First-principles data

Pb3Cd2S5 (space group R3m) by vdW-DF-C09 (remark: doubtful: it includes the strain energy of another functional's geometry) -> formation energy from the elements -0.68 eV per atom
Nb2Pt3 (space group No. 71) by MACE-MPA-0 (machine-learned potential) -> formation energy from the elements -0.65 eV per atom
LaNa3Se3 (space group No. 148) by PET-OMAD-S (machine-learned potential) -> formation energy from the elements -1.34 eV per atom
Ga7Ge5 (space group No. 8) by r²SCAN -> formation energy from the elements 0.21 eV per atom
BaHoAgSe3 (space group No. 63) by r²SCAN+rVV10 -> formation energy from the elements -1.81 eV per atom
CsCl-type YSb (space group Pm-3m) by RPA@r²SCAN -> formation energy from the elements -0.94 eV per atom [experiment: YSb (Fm-3m): formation enthalpy -249.3 kJ/mol (powder, high-temperature direct synthesis calorimetry)]
ScV5C6 (space group No. 12) by r²SCAN -> formation energy from the elements -0.53 eV per atom
CdHgZn3S5 (space group No. 6) by r²SCAN -> formation energy from the elements -0.75 eV per atom
HfPd3In2 (space group Cmmm) by r²SCAN -> formation energy from the elements -0.66 eV per atom
Sc5Sn3 (space group I4/mcm) by r²SCAN -> formation energy from the elements -0.72 eV per atom
YMo4Cu3O12 (space group No. 204) by r²SCAN -> formation energy from the elements -1.84 eV per atom
Sr2Pt3AuZn4 (space group P-4m2) by r²SCAN -> formation energy from the elements -0.70 eV per atom